DFT results

1. C13H18BF4NO2 (space group #4): r2SCAN+rVV10 calculated least direct gap 4.61 eV
2. Zr3Ni4Ge2 (space group #189): r2SCAN resistivity times mean free path along worst axis 42.3 ×10⁻¹⁶ Ω m²
3. Ni2HfGeO6 (space group #146): r2SCAN+U mean Bader basin volume (Ni) 8.9 Å³, mean Bader basin volume (Hf) 9.9 Å³, mean Bader basin volume (Ge) 6.2 Å³, mean Bader basin volume (O) 11.6 Å³
4. Ca2LaUO6 (space group #7): r2SCAN+U magnetisation 0.078 T
5. CsBeScTe3 (space group Cmcm): HSE06 calculated band gap 1.63 eV
6. La2CoCuZn (space group P21/m): r2SCAN interband ε2 (3 eV) 12, interband ε2 (5 eV) 5.2
7. SrCu2O2 (space group #141), uniaxially strained by +2% along [001]: PBEsol energy relative to the unstrained cell 2.384 meV/atom, uniaxial stress, positive in tension 2.645 GPa
8. Ca3ScNSb2 (space group Immm), -0.5% uniaxial strain along [010]: r2SCAN energy relative to the unstrained cell 0.271 meV/atom, uniaxial stress, positive in tension -0.654 GPa
9. Cd2Zn3SeTe4 (space group #160): r2SCAN (remark: without LO-TO splitting) highest zone-center phonon frequency 197 cm-1
10. ZnI2 (space group #164), using the ZnAt2 cell parameters: DD-r2SCANH calculated smallest direct gap 4.057 eV; vs experiment: unstrained ZnI2 (I41/acd): band gap 4.75 eV
11. Ta2VSnSe8 (space group #156): PBEsol+DMFT largest lasting moment of a d shell in the paramagnet 1.145 μB, largest instantaneous moment of a d shell 2.081 μB, mass enhancement of the quasiparticles 1.658
12. Ir3B2 (space group #74), under uniaxial strain of -1.5% in the [001] direction, other dimensions fixed: BEEF-vdW density of states within about 0.2 eV of the Fermi level 0.364 states/eV per atom
13. rock salt HfN: LDA isotropic shear modulus 174 GPa, isotropic Young's modulus 439 GPa, isotropic Poisson's ratio 0.259, elastic constant C11 677 GPa, elastic constant C12 117 GPa, elastic constant C13 117 GPa; vs experiment: shear modulus 174 GPa (rock salt), Young's modulus 498 GPa (rock salt, orientation average from single-crystal elastic constants), Poisson's ratio 0.28 (sound velocity), C11 679 GPa (rock salt), C12 119 GPa (295 K, neutron scattering)
14. Ta2GaC(0001) deposited on Bi2SiO5(110): r2SCAN+rVV10 with HSE06 band edges (remark: this method failed a lab check: a barrier's change between two metals on one substrate) hole barrier 2.76 eV
15. Mg3In (space group #194): PBEsol density of states within about 0.2 eV of the Fermi level 0.422 states/eV per atom
16. HfSn2 (space group #70): r2SCAN plasma frequency 5.19 eV, rms Fermi velocity 8.27 ×10⁵ m/s, resistivity times mean free path 16.1 ×10⁻¹⁶ Ω m², lowest plasma frequency 5.02 eV, highest plasma frequency 5.38 eV, resistivity times mean free path along best axis 14.4 ×10⁻¹⁶ Ω m²
17. Al2BAs3 (space group #156), uniaxially strained by +0.5% along [0001]: HSEsol calculated band gap 1.18 eV
18. Sn3Se2Te (space group C2/c): LDA formation energy -0.42 eV/atom
19. K2AuBi (space group #63), (110) surface, K termination above Bi: r2SCAN+rVV10 tensile surface stress averaged over directions 0.2 N/m
20. CaWO4 (space group I41/a): r2SCAN+rVV10 highest phonon at Γ with LO-TO splitting 927 cm⁻¹
21. Th2Re2Si2C (space group #12): r2SCAN mean Bader basin volume (Th) 21.6 Å³, mean Bader basin volume (Re) 20.0 Å³, mean Bader basin volume (Si) 17.3 Å³, mean Bader basin volume (C) 12.0 Å³
22. CsRbPuO3 (space group #15): HSE06 calculated band gap 2.91 eV
23. Li4Mn3O7 (space group #2): r2SCAN+U energy above hull 30 meV/atom, density 4.07 g/cm³
24. TiW2Te2Se4 (space group #156): HSE06 calculated band gap with spin-orbit coupling 0.00 eV